Computed values

Ge2HfO4 (space group P4_2/mbc, #135) / r²SCAN / conduction-band effective mass: 0.65 mₑ
AgCd2GaTe4 (space group I-42m, #121) / r²SCAN + spin-orbit coupling / depth of the split-off band below the valence-band maximum: 0.73 eV / valence-band spin splitting Δv: 6 meV / valence-band spin-splitting coefficient α: 0.30 eV Å / energy separation of the spin-split conduction bands: 0.00 meV / spin-splitting coefficient α for conduction electrons: 0.06 eV Å
Na2InNiF8 (space group P2/m) / r²SCAN+rVV10 (remark: doubtful) / orientationally averaged effective hole mass (harmonic average): 5.817 mₑ
Cr3O4 (chromium(II,III) oxide) (space group I4_1/amd, #141), at 600 K / r²SCAN+U / phononic part of the thermal conductivity for heat flow along the crystallographic a axis: 8.2 W/mK / b-axis lattice thermal conductivity: 8.2 W/mK / lattice thermal conductivity κl in the c direction: 7.2 W/mK
(103) Fe2Al3 surface (space group I4/mmm, #139), half a plane of Al termination above Fe / r²SCAN / surface formation energy: 2.12 J m⁻²
BaTi2F10 (space group C2/c, #15), H interstitial defect (H_i) / r²SCAN with HSE06 band edges / ZPL energy for hole capture by the 0 charge state: 5.17 eV / reorganization energy for hole capture by the q = 0 defect: 0.75 eV / avg. phonon energy (h⁺ capture at q = 0): 73 meV / lower bound on the Huang–Rhys factor S for hole capture in charge state 0: 10.2 / PL band maximum ħω_max for radiative capture of a VBM hole in charge state 0: 4.42 eV
Pd2Ag3 (space group P2_1/m, #11) / r²SCAN / absorptive part of the interband relative permittivity at 3 eV: 8.9 / absorptive part of the interband relative permittivity at 5 eV: 4.3
Cs5AuO2Te (space group P4/mmm, #123) / GGA-PBEsol / isotropic shear modulus μ (Hill approximation): 8.29 GPa / Young's modulus E in the Hill approximation: 21.93 GPa / elastic modulus C11: 35.86 GPa / elastic modulus C12: 8.65 GPa / elastic modulus C13: 12.91 GPa
La3Sc5O12 (space group Ia-3d, #230) / HSE / calculated energy band gap: 5.22 eV
In11S16 (space group P-4m2, #115) / r²SCAN / formation energy from the elements: -0.74 eV per atom
ilmenite-type MgGeO3 (space group R-3) / r²SCANh / calculated direct band gap: 6.06 eV / D_calc: 5.01 g/cc / energy above the lowest-energy combination of other phases: 9 meV/atom; vs lab value: density = 4.97 g/cm³ (ilmenite); MgGeO3 (Pbca): optical gap = 5.68 eV (polycrystal, 295 K, diffuse reflectance)
Rh2MnGe (space group P4/mmm, #123) / r²SCAN / absorptive part of the interband relative permittivity at 0.5 eV: 40 / absorptive part of the interband relative permittivity at 0.75 eV: 36 / absorptive part of the interband relative permittivity at 1 eV: 38 / absorptive part of the interband relative permittivity at 1.25 eV: 28 / absorptive part of the interband relative permittivity at 1.5 eV: 22 / absorptive part of the interband relative permittivity at 2 eV: 16
Tl2MnTe3O12 (space group R-3m, #166) / HSE / calculated energy band gap: 3.10 eV
wurtz-kesterite Li2CoSnS4 / r²SCAN / C44: 20.5 GPa / C55: 18.6 GPa / C66: 15.2 GPa / C15: 0.5 GPa / C25: -0.1 GPa / C35: -0.7 GPa
Yb2CrH6 (space group Fm-3m) / r²SCAN / V/N: 9.7 Å^3/atom
NbAsSe5 (space group P2_1/m, #11) / HSE / calculated energy band gap: 0.00 eV
RhPd2Sb4 (space group C2/m, #12) / r²SCAN / C11: 190 GPa / C12: 70.0 GPa / C13: 59.7 GPa / C22: 157 GPa / C23: 88.0 GPa / C33: 164 GPa
Hg5Re2O10 (space group P2_1/c, #14) / r²SCAN+rVV10 / band-gap shift per unit pressure: 8.6 meV/GPa / calculated dE_g/d ln V: -0.33 eV / calculated dE_g^dir/d ln V: -1.16 eV / K: 37.8 GPa
LiSr3TaO6 (space group R-3c, #167) / r²SCAN / mean Bader atomic volume of lithium: 3.5 Å^3 / mean Bader atomic volume of strontium: 16.6 Å^3 / mean Bader atomic volume of tantalum: 8.8 Å^3 / mean Bader atomic volume of oxygen: 15.5 Å^3
Sr3CaMg4 (space group P4/mmm) / r²SCAN / bare conduction-electron plasma energy Ep: 4.66 eV / unscreened plasma energy (minimum over polarisation directions): 4.56 eV / lowest plasmon energy: 9.29 eV / localised surface plasmon Q factor (−ε1/ε2) for 633 nm light: 0.41 / solar absorptance of an opaque sample: 33 % / visible light transmittance of a 10 nm film: 38 %
Ti4InC2S (space group P-6m2, #187) / r²SCAN / spectral reflectance R(λ) at 450 nm: 43 % / spectral reflectance R(λ) at 550 nm: 51 % / spectral reflectance R(λ) at 633 nm: 53 % / spectral reflectance R(λ) at 650 nm: 52 %
SrCaAu2Zn (space group Imm2, #44), -1% uniaxial strain along [001] / HSE / lowest q = 0 optical phonon frequency ν_opt (minus sign if imaginary): 53.60 1/cm
C9H10BrIO (space group P-1, #2) / r²SCAN+rVV10 / magnitude of the I quadrupole coupling constant: 2280 MHz / highest nuclear quadrupole resonance frequency of iodine: 642 MHz / Vzz at the Br nucleus: 40.6 ×10²¹ V/m² / asymmetry parameter of the electric field gradient at Br: 0.17 / magnitude of the Br quadrupole coupling constant: 303 MHz / highest nuclear quadrupole resonance frequency of bromine: 152 MHz
Ta2FePtSn2 (space group I-42d, #122), missing Sn atom (VSn), in the growth that favours it most / r²SCAN with HSE06 band edges / defect formation enthalpy with the Fermi energy at midgap: 4.86 eV